DFT results

r2SCAN predicts that SrPdIrO6 (P-31c) (at 300 K) has an ω at 50% κ_ph accumulation of 66 cm^-1 and an ω at 90% κ_ph accumulation of 156 cm^-1. r²SCAN+U predicts that Cd3Ni3(AsO4)4 (P21/c, no. 14) has a heat of formation of -1.4 eV per atom. r2SCAN gives Co3Rh2 (I4/mmm, no. 139) a crystal density of 10.3 g cm⁻³. r2SCAN gives CaAuInGa (Cmc21) an EFG tensor eigenvalue V_zz for Ca of 1.89 ×10²¹ V/m², a η_Q(Ca) of 0.61, an abs(C_Q) for Ca of 1.87 MHz, a highest pure quadrupole resonance frequency of calcium of 0.385 MHz, an EFG tensor eigenvalue V_zz for In of 3.70 ×10²¹ V/m² and a η_Q(In) of 0.85. r²SCAN+U gives Mg14CoMnO16 (P4/mmm, no. 123) (T = 300 K) a median mean free path of heat-carrying phonons of 160 nm, a v_median of heat-carrying phonons of 5.8 km/s and a median heat-carrier lifetime of 27 ps. r2SCAN predicts that amorphous Al42Sr42Si16 oxide (remark: a learned potential made the glass) has a formation energy of -3.186 eV per atom. r2SCAN gives Zr2Zn2In (Cmmm, no. 65) a modulus of elasticity in shear of 65.7 GPa, an elastic modulus of 164 GPa, a negative ratio of transverse to axial strain of 0.25, a crystal density of 7.53 g cm⁻³, a bulk modulus −V(∂P/∂V) of 110 GPa and an elastic anisotropy (universal index) of 0.49. r2SCAN gives SrY4Al5 (P4/mmm, no. 123) a heat of formation of -0.4 eV per atom. r²SCAN + SOC gives W2MoSe6 (P-6m2, no. 187) a conduction-electron spin splitting of 55 meV. r2SCAN gives UNi2P2 (I4/mmm, no. 139) a bulk resistivity times mean free path along the axis where the product is largest of 29.2 ×10⁻¹⁶ Ω m². r2SCAN gives SrHfF6 (P21/c, no. 14) an average Bader volume of Sr of 17.3 Å3, an average Bader volume of Hf of 9.4 Å3 and an average Bader volume of F of 15.9 Å3. PBEsol+DMFT predicts that NiRhPdGa (F-43m, no. 216) (+2% biaxial strain in (001), no Poisson relaxation) has a largest long-lived d-shell local moment in the paramagnetic state of 0.792 μB and a largest instantaneous d-shell magnetic moment of 1.172 μB. r2SCAN gives NaCd4As3 (R-3m, no. 166) a crystal density of 5.88 g cm⁻³, an energy relative to competing phases of -9 meV/atom and a N(E_F) of 0.01 per eV per atom. r²SCAN+rVV10 gives Ca8Bi3Sb3 (C2, no. 5) (T = 300 K) a median mean free path of heat-carrying phonons of 21 nm, a v_median of heat-carrying phonons of 1.8 km/s and a median heat-carrier lifetime of 9.5 ps. r2SCAN gives La2Ni2Zn (Immm) an a-axis plasma energy of 4.0 eV, a plasma frequency along the b axis of 3.4 eV and an ω_p (E ∥ c) of 2.6 eV. r²SCAN+rVV10 gives I41/a BaMoO4(001) on P42/nmc ZrO2(001) a W_sep of 1.10 J/m^2, a shortest nearest-neighbour distance across the interface of 2.07 Å and a potential step due to the interface dipole of -1.24 eV. r²SCAN with HSE06 band edges predicts that the point defect Li_Hg in Na2HgO2 (I4/mmm, no. 139) (remark: further charges may be stable) has a 300 K emission peak width (FWHM) for capture of a CBM electron by the 0 charge state of 0.46 eV. r²SCAN + SOC gives electrons in HfSe3 (P21/m) (remark: The undoped crystal's own electrons and holes change the coefficient by 10 μV/K or more up to 10¹⁹ per cm³ at 600 K and up to 10²⁰ at 900 K, and the second set's often at heavier doping and lower temperature too. Those values hang on the gap, and on giving electrons and holes the same relaxation time. r2SCAN usually makes a gap too narrow. HSE06 gives these bands a gap of 0.79 eV) a max. power factor/τ (Seebeck magnitude ≥ 100 μV/K, T = 600 K) of 67 ×10¹⁰ W/(m K² s). r2SCAN gives TbPd2Ge2 (I4/mmm, no. 139) a shortest Ge–Ge distance of 2.42 Å, a shortest Pd–Ge bond length of 2.50 Å and a shortest Tb–Ge bond length of 3.23 Å. r2SCAN gives LaZn13 (Fm-3c, no. 226) a La 5d contribution to N(E_F) in states per eV per La atom of 0.91, a La 4f contribution to N(E_F) in states per eV per La atom of 0.12 and a Zn 3d contribution to N(E_F) in states per eV per Zn atom of 0.007. r2SCAN gives LaMn2Ge2 (I4/mmm) a phonon free energy at 50 K of 28 meV/atom, a phonon free energy at 100 K of 24 meV/atom, a phonon free energy at 200 K of 5 meV/atom, a phonon free energy at 298 K of -26 meV/atom, a phonon free energy at 600 K of -165 meV/atom and a phonon free energy at 1000 K of -407 meV/atom. r2SCAN predicts that Sc3CuZn3Si2 (P-62m, no. 189) has an elastic constant C11 of 192 GPa, an elastic constant C12 of 50.6 GPa, an elastic constant C13 of 71.7 GPa, an elastic constant C33 of 194 GPa and an elastic constant C44 of 98.3 GPa. r²SCAN+rVV10 predicts that Ba2YAlS5 (Cmc21, no. 36) (T = 600 K) has an ω at 50% κ_ph accumulation of 43 cm^-1 and an ω at 90% κ_ph accumulation of 146 cm^-1. r²SCAN+rVV10 predicts that C6H14Cl2N2O2Pt (Pc, no. 7) has a volume of 10 Å^3/atom. Experiment gives it a volume of 10.52 Å³/atom (100 K, diffraction). PBEsol gives the point defect V_Se^0 (next to 4 Pb and 2 Sn) in Pb3SnSSe3 (Amm2, no. 38) (32-atom supercell) a theoretical energy gap between occupied and unoccupied states of 0.000 eV. r²SCAN+D3(BJ) predicts that Mo2Se3Te (P-6m2, no. 187) has a volume of 22 Å^3/atom. HSE06 gives V on Bi's site in CaBi6V4O20 (P-1) (site 2i at 0.2 0.71 0.67) an ε(2+/1+) − E_v of 1.56 eV, an E_c − ε(2+/1+) of 2.42 eV, an ε(1+/0) − E_v of 2.30 eV, an E_c − ε(1+/0) of 1.68 eV, an ε(0/2-) − E_v of 3.21 eV and an E_c − ε(0/2-) of 0.78 eV. MACE-MPA-0 (machine-learned potential) gives Mg2V4CN (P-3m1, no. 164) a minimum optical phonon frequency ω_min at the Γ point (imaginary modes negative) of 58.94 cm^-1. r²SCAN+rVV10 gives CsPdI2Br6 (C2, no. 5) an average Bader volume of Cs of 41.2 Å3, an average Bader volume of Pd of 15.7 Å3, an average Bader volume of I of 45.9 Å3 and an average Bader volume of Br of 36.1 Å3. r²SCAN+rVV10 predicts that CrBi3As (P4/nmm, no. 129) has a volume of 26 Å^3/atom. r²SCAN+rVV10 gives Fr6Br3Cl2 (C2/m, no. 12) an energy above the hull (EAH) of 67 meV/atom, a crystal density of 4.78 g cm⁻³ and a formation enthalpy with spin-orbit coupling of -1.845 eV per atom. r2SCAN predicts that ScHfGa3 (Cmcm, no. 63) has a heat of formation of -0.6 eV per atom.